DFT results

With GGA-PBEsol, we obtain for GeSiC₂ (P4̄m2, No. 115) (ε_biax = -1% in the (100) plane) a c-axis lattice parameter of 4.408 Å, a density ρ of 4.751 g/cm^3, a mean nearest-neighbor separation of 1.901 Å, a shortest Ge nearest-neighbour distance of 1.951 Å, a maximum distance from Ge to its first-shell neighbors of 1.960 Å and a perpendicular strain ε_⊥ along the (100) normal of 0.353 %.

Calculations on hexagonal diamond Si (+0.8% uniaxial strain parallel to [112̄0]) with GGA-PBEsol yield a c-axis lattice parameter of 6.319 Å, a density ρ of 2.315 g/cm^3, a mean nearest-neighbor separation of 2.349 Å, a shortest Si nearest-neighbour distance of 2.349 Å, a maximum distance from Si to its first-shell neighbors of 2.367 Å and a ⟨ε_⊥⟩ of -0.159 %. When unstrained Si (cubic, Fd-3m) is measured, the density is 2.33 g/cm³ (298 K). When unstrained Si (δ-Si, α-La type, P63/mmc) is measured, a = 3.8, c = 6.28 Å (decompressed from β-Si).

Calculations on BaAu2 (P6/mmm) with GGA-PBEsol (remark: doubtful) yield a c-axis lattice parameter of 4.094 Å. Measurements on it find a = 4.804, c = 4.119 Å.

With GGA-PBEsol, we obtain for Al₂GaN₃ (I4/mmm, No. 139) (ε_biax = -2.25% in the (100) plane) a c-axis lattice parameter of 12.07 Å, a density ρ of 5.476 g/cm^3, a mean nearest-neighbor separation of 1.992 Å, a shortest Ga nearest-neighbour distance of 2.041 Å, a maximum distance from Ga to its first-shell neighbors of 2.043 Å and a perpendicular strain ε_⊥ along the (100) normal of 0.859 %.

Calculations on PtCd (P4/mmm) with r²SCAN (remark: doubtful) yield a c-axis lattice parameter of 3.863 Å.

With GGA-PBEsol, we obtain for rutile ZnF₂ a c-axis lattice parameter of 3.139 Å, a density ρ of 4.908 g/cm^3 and an average distance from Zn to its 6 nearest neighbors of 2.039 Å. As measured, it has a = 4.73, c = 3.146 Å (tetragonal) and a density of 4.95 g/cm³ (rutile, 296 K, X-ray density).

With r2SCAN+rVV10, we obtain for Ge₄Se₃Te (Pm, No. 6) (ε_biax = -2% in the (001) plane) (remark: doubtful: two programs disagree under rev-vdW-DF2) a c-axis lattice parameter of 11.23 Å, a maximum distance from Ge to its first-shell neighbors of 2.782 Å and a perpendicular strain ε_⊥ along the (001) normal of 0.819 %.

Calculations on AlBP2 (P-4m2) (+2% uniaxial strain along [100]) with GGA-PBEsol yield a c-axis lattice parameter of 5.182 Å, a density ρ of 2.607 g/cm^3, a mean nearest-neighbor separation of 2.115 Å, a shortest B nearest-neighbour distance of 2.042 Å, a maximum distance from B to its first-shell neighbors of 2.066 Å and a ⟨ε_⊥⟩ of -0.348 %.

With GGA-PBEsol, we obtain for SnGeO₄ (I4̄m2, No. 119) (ε_biax = -3% in the (100) plane) a c-axis lattice parameter of 9.414 Å, a density ρ of 6.048 g/cm^3, a mean nearest-neighbor separation of 1.897 Å, a shortest Ge nearest-neighbour distance of 1.833 Å, a maximum distance from Ge to its first-shell neighbors of 1.997 Å and a perpendicular strain ε_⊥ along the (100) normal of 2.124 %.

Calculations on GeC (R-3m) (+3% uniaxial strain along [1-100]) with GGA-PBEsol yield a c-axis lattice parameter of 16.36 Å, a density ρ of 5.571 g/cm^3, a mean nearest-neighbor separation of 1.784 Å, a shortest Ge nearest-neighbour distance of 2.012 Å, a maximum distance from Ge to its first-shell neighbors of 2.038 Å and a ⟨ε_⊥⟩ of -0.374 %.

With GGA-PBEsol, we obtain for MgZn2O3 (I-4m2) (+1% biaxial strain in the (100) plane) a c-axis lattice parameter of 13.66 Å, a density ρ of 4.693 g/cm^3, a mean nearest-neighbor separation of 1.978 Å, a shortest Zn nearest-neighbour distance of 1.982 Å, a maximum distance from Zn to its first-shell neighbors of 1.988 Å and a perpendicular strain ε_⊥ along the (100) normal of -0.901 %.